At the r2SCAN level, tetragonal TaNbMn2Co4 (P4/mmm) shows a volume per atom of 13.2 Å3/atom.
According to r2SCAN, tetragonal La3Ni2N3 (I4/mmm) has a volume per atom of 16.9 Å3/atom.
At the r2SCAN level, monoclinic Ta2O5 (Cm) shows a volume per atom of 12.8 Å3/atom. Experiment gives Ta2O5 (Pmmm) a volume of 12.73 Å³/atom (diffraction).
According to HSE06, orthorhombic Hf3TaPd2Sb6 (Fmm2) has a volume per atom of 21.5 Å3/atom.